Calculated properties

[r²SCAN+U+rVV10] CsTlFe2Br8 (space group P-1, #2): electron density of states mass = 15 m_e, effective density of conduction states at 300 K = 1.4e+21 per cm³, distance to the next conduction band of its spin = 0.00 eV, hole mass = 3.7 m_e, hole density of states mass = 4.5 m_e, effective density of valence states at 300 K = 2.4e+20 per cm³
[HSE06] GaAl2As3 (space group P63mc, #186), (10-10) face, 6.9 Å film: calculated smallest direct gap = 2.047 eV
[r2SCAN] ScTiAl (space group P63/mmc): electrons per atom (filled shells, Sc 3d) = 1.9, band centre from the Fermi level (filled shells, Sc 3d) = -1.39 eV, electrons per atom (filled shells, Ti 3d) = 2.9, band centre from the Fermi level (filled shells, Ti 3d) = -1.16 eV, electrons per atom (filled shells, Al 3p) = 2.7, band centre from the Fermi level (filled shells, Al 3p) = -1.99 eV
[r2SCAN] CsPt(SO4)2 (space group P-1), at 300 K: median speed (heat carriers along the best direction) = 1.5 km/s
[HSE06] La12Sn5S28 (space group P1): calculated band gap with spin-orbit coupling = 2.39 eV
[PBEsol] YAlB2O6 (space group R-3) (remark: without LO-TO splitting): highest zone-center phonon = 1245 cm-1
[r2SCAN] Na6Be2O5 (space group P42/mnm, #136): formation energy = -1.92 eV/atom
[r2SCAN] Bi4V2O11 (space group Cm): largest Pockels coefficient = 7.15 pm/V, largest n3r = 83.0 pm/V, largest n3r over the permittivity along the field = 4.20 pm/V
[r²SCAN+U] Nb6V3O11 (space group P1, #1): magnetic moment = 0.00 μB/atom
[r2SCAN] tellurium dioxide (TeO2) (space group C2, #5): volume = 15.9 Å³/atom [lab value: TeO2 (P41212): volume 14.66 Å³/atom (diffraction)]
[r²SCAN's bands fitted to HSE06's (with spin-orbit coupling)] AgAs2 (space group Pca21): band gap of the bands used, in HSE06 with spin-orbit coupling = 1.02 eV
[r²SCAN+U+rVV10] (NH4)2Fe(SO4)2·6H2O (space group P21/c, #14): electron effective mass = 1.70 m_e